Computed values

- RbGeCl3 (space group R3m): HSE06 calculated least direct gap 2.04 eV; vs lab value: RbGeCl3 (P21/m): optical gap 3.9 eV (powder, UV-visible absorption edge)
- Al1 F4 Tl1 (space group C2/c): LDA net moment 0.00 μB/atom
- H4 Pt1 Sr1 (space group P4/mmm): r2SCAN density 6.14 g/cm³, cohesive energy 3.27 eV/atom
- L11 PtCu (space group R-3m), +1% equibiaxial strain in (0001): r2SCAN volume 13.8 Å³/atom
- KNa(N3)2 (space group Cmme): r2SCAN energy of formation -0.14 eV/atom
- Be1 O4 S1 (space group I-4), uniaxial strain ∥ [110]: -2%: PBEsol static permittivity 4.4
- Pb1 Sn1 Te2 (space group P4/mmm): PBEsol energy of formation -0.32 eV/atom
- Br4 K3 Rb1 (space group Pm-3m): r2SCAN+rVV10 volume 36.4 Å³/atom
- Ca2 N2 Zn1 (space group I4/mmm): HSE06@PBE calculated band gap 1.82 eV; vs lab value: optical gap 1.6 eV (roughly, an indirect gap, at 300 K, by diffuse reflectance, on a polycrystal)
- Cl2 Pt2 Se1 (space group Imm2): r2SCAN+rVV10 density 8.12 g/cm³, energy above competing phases 220 meV/atom, cohesive energy 3.81 eV/atom, states at Fermi level 0.53 per eV per atom
- Be1 Ge1 Li2 O4 (space group I-4): r2SCAN volume 9.3 Å³/atom
- Ru2TaSb (space group I4/mmm), along: 0 0 1: r2SCAN tensile strain at the peak stress 48 %
- Be1 F1 H1 (space group P-1): r2SCAN+rVV10 density 1.59 g/cm³, cohesive energy 4.14 eV/atom
- Cs2PbCl2F2 (space group I4/mmm): r2SCAN electronic permittivity 2.86
- Al2 S3 (space group R-3c), +3% equibiaxial strain in (0001): PBE static permittivity 17.7
- Si4 V1 W1 (space group P4/mmm): PET-OMAD-S (machine-learned potential) lowest optical phonon at the zone centre (negative if imaginary) 172.7 cm⁻¹
- Ba2 O6 Sr1 Te1 (space group C2/m): r2SCAN net moment 0.00 μB/atom
- rutile GeO2 (space group P42/mnm): PBE calculated smallest direct gap 1.153 eV; vs lab value: band gap 4.68 eV (rutile)
- SrY2Te4 (space group P2/m): DD-r2SCANH with spin-orbit coupling calculated band gap 1.43 eV
- Mg3Hf2Nb2S8 (space group Cm): HSE06 calculated band gap 0.65 eV
- fcc Ca, 6 GPa: LDA mean Fermi velocity 2.482 10⁵ m/s
- Ac2 Br15 Tl3 (space group R32): r2SCAN+rVV10 density 2.97 g/cm³, energy above competing phases 115 meV/atom, cohesive energy 3.04 eV/atom
- H|Ge2Si1|H at −2.5% strain with 6×10¹² electrons per cm²: LDA (rigid bands) Stark shift of the gap 68 meV, gate voltage 1.45 V, capacitance-equivalent thickness 1.75 nm
- La2 Mg1 O6 Re1 (space group P21/c): r2SCAN volume 12.6 Å³/atom